Task: estimate the r2SCAN+SOC result for electrons in TlSe-type TlInSe2 (remark: The undoped crystal's own electrons and holes change the coefficient by 10 μV/K or more up to 10¹⁸ per cm³ at 900 K, and the second set's often at heavier doping and lower temperature too. Those values hang on the gap, and on giving electrons and holes the same relaxation time. r2SCAN usually makes a gap too narrow. HSE06 gives these bands a gap of 0.89 eV).
Answer: thermoelectric power (TEP) at 900 K with doping of 1e+18 per cubic centimetre -383 μV/K, thermoelectric power (TEP) at 900 K with doping of 1e+19 per cubic centimetre -366 μV/K and thermoelectric power (TEP) at 900 K with doping of 1e+20 per cubic centimetre -188 μV/K

Q: What does DFT-r2SCAN give for Al1 F6 H6 K1 O2 in Pa-3 (at T = 300 K)?
A: The third-order anharmonic force in classically sampled thermal configurations as a percent of the harmonic force is 23 and the coherences' conductivity κC as a percentage of total lattice thermal conductivity is 40.

Q: What does DFT-HSE06 give for Mn on Mo's site in Al2Mo3O12 in Pbcn (site 8d at 0.15 0.1 0.38)?
A: The (1+/0) CTL above the VBM is 1.39 eV, the (1+/0) CTL below the CBM is 3.89 eV, the (0/1-) CTL above the VBM is 2.51 eV, the (0/1-) CTL below the CBM is 2.78 eV, the (1-/2-) CTL above the VBM is 4.92 eV and the (1-/2-) CTL below the CBM is 0.36 eV.

Task: estimate the DFT-r2SCAN result for Ge1 K1 O4 Tl1 in P21/m.
Answer: distance to the convex hull 66 meV/atom, cohesive energy Ec 4.05 eV atom⁻¹, ρ 5.53 g/cm³ and formation energy with SOC -1.440 eV atom⁻¹

Q: What does DFT-r2SCAN give for Sr5Co2N4 in P4/ncc?
A: The ab-plane hole mass is 48 mₑ.

Q: What does HSE06+BSE give for Sc2VPO8 in I-4m2?
A: The exciton binding energy (lowest direct state) is 0.883 eV, the energy of the lowest optically active exciton is 3.954 eV and the index of refraction n at a wavelength of 589 nm accounting for electron-hole attraction is 2.134.

Task: estimate the r2SCAN-L result for Al2 As4 B1 Ga1 in P3m1.
Answer: ΔHf -0.26 eV atom⁻¹

Task: estimate the DFT-r2SCAN result for Al1 In2 Ti5 in I4/mmm.
Answer: N(EF) 0.83 per eV per atom

Q: What does r2SCAN+U shifted to the HSE06 gap give for 6H-CsMnF3?
A: The long-wavelength refractive index is 1.56, the high-frequency dielectric constant is 2.42, the n(589 nm) is 1.57, the zero-frequency electronic birefringence Δn(0) is 0.002, the birefringence at a wavelength of 589 nm is 0.002 and the reciprocal dispersive power is 74.
As measured, it has a refractive index of 1.527 (powder, at 589 nm, in the basal plane, grain immersion).

Task: estimate the r2SCAN+SOC result for Ag2 Cd1 Ge1 Te4 in I-4 (remark: The undoped crystal's own electrons and holes change the coefficient by 10 μV/K or more up to 10¹⁸ per cm³ at 300 K, up to 10¹⁹ at 600 K and up to 10²⁰ at 900 K, and the second set's often at heavier doping and lower temperature too. Those values, of which some even have their sign reversed, hang on the gap, and on giving electrons and holes the same relaxation time. r2SCAN usually makes a gap too narrow. HSE06 gives these bands a gap of 0.61 eV).
Answer: intrinsic Seebeck coefficient at 300 K -255 μV/K, intrinsic Seebeck coefficient at 600 K -129 μV/K and intrinsic Seebeck coefficient at 900 K -63 μV/K

Q: What does r2SCAN+rVV10 with HSE06 band edges give for a film of Pm(0001) on CaO(100) (remark: this method failed a lab check: a barrier's change between two metals on one substrate; 4f levels left out)?
A: The n-type Schottky barrier is 0.988 eV and the p-type Schottky barrier is 4.32 eV.

Q: What does DFT-r2SCAN give for Co1 Fe1 Ir1 Rh1 in Pmmm?
A: The second-order elastic constant C11 is 306 GPa, the second-order elastic constant C12 is 222 GPa, the second-order elastic constant C13 is 221 GPa, the second-order elastic constant C22 is 330 GPa, the second-order elastic constant C23 is 137 GPa and the second-order elastic constant C33 is 325 GPa.

Task: estimate the r2SCAN+SOC result for CuAl2-type Ta2Ni in I4/mcm (under biaxial strain of +3% in the (001) plane).
Answer: average volume per atom 16.0 Å³/atom
Measurements on unstrained Ta2Ni (I4/mcm) find a volume of 15.69 Å³/atom (diffraction).

Q: What does r2SCAN+rVV10 give for La3AsTe2 in C2/m?
A: The La 5d orbital occupancy per atom is 2.1, the La 4f orbital occupancy per atom is 0.2, the EF-referenced center of mass of the occupied La 4f partial DOS is -2.21 eV, the As 4s orbital occupancy per atom is 1.5, the EF-referenced center of mass of the occupied As 4s partial DOS is -10.69 eV and the As 4p orbital occupancy per atom is 3.7.

Q: What does DFT-r2SCAN give for Cu1 Li2 in I4/mmm (at the lattice parameters of Ag2Cu) (remark: without LO-TO splitting)?
A: The highest-frequency Γ mode without LO–TO splitting is 336 cm^-1.

Q: What does DFT-r2SCAN give for bilayer iridate Sr3Ir2O7 in I4/mmm?
A: The mean-field transition temperature TMF is 355 K, the ΘCW is 335 K and the energy span of the magnon dispersion is 650 meV.
In the lab, Sr3Ir2O7 (phase not stated) shows a Curie-Weiss temperature of -17 K (single crystal, in the basal plane, Curie-Weiss fit at 7 T).

Q: What does MACE-MPA-0 (machine-learned potential) give for Nb1 Ni1 Si1 in P-62m?
A: The G_Hill is 94.09 GPa, the E_VRH is 245.5 GPa, the c11 is 297.2 GPa, the c12 is 147.7 GPa, the c13 is 175.0 GPa and the c33 is 300.1 GPa.

Task: estimate the r2SCAN with HSE06 band edges result for a film of ZrB2 on GaN(000-1) (remark: this method failed its lab check).
Answer: n-type Schottky barrier -1.17 eV and p-type Schottky barrier 4.32 eV

Q: What does DFT-HSE06 give for P1 Rb2 Tl1 in Amm2?
A: The theoretical bandgap is 0.75 eV.

Task: estimate the r2SCAN+U result for Ba4 Mn2 O7 in Cmce (at T = 600 K).
Answer: κ_lat 2.6 W/(m·K), monoisotopic lattice thermal conductivity 2.6 W/(m·K), lattice thermal conductivity at a crystallite size of 100 nm 2.0 W/(m·K), thermal diffusivity due to phonons 1.1 mm²/s, isochoric heat capacity per unit volume 2.43 MJ/(m³ K) and heat-capacity-weighted mean anharmonic linewidth relative to frequency (%) 4.8

Task: estimate the r2SCAN+U result for Cr1 O3 Tb1 in Pnma (at T = 300 K).
Answer: frequency at which the normalised accumulated lattice thermal conductivity for 100 nm crystallites reaches 50% 79 cm^-1 and frequency at which the normalised accumulated lattice thermal conductivity for 100 nm crystallites reaches 90% 295 cm^-1

Task: estimate the r2SCAN+rVV10 result for B2 Ba1 Bi2 O7 in P63/m.
Answer: ΔHf -2.27 eV atom⁻¹

Task: estimate the r2SCAN+rVV10 result for Ba2 O1 S1 in Pmn21.
Answer: distance to the convex hull 78 meV/atom, cohesive energy Ec 5.16 eV atom⁻¹ and ρ 4.97 g/cm³

Q: What does DD-RSH-CAM give for Ni1 O6 Sr1 Te1 in P312?
A: The theoretical Eg^dir is 4.455 eV.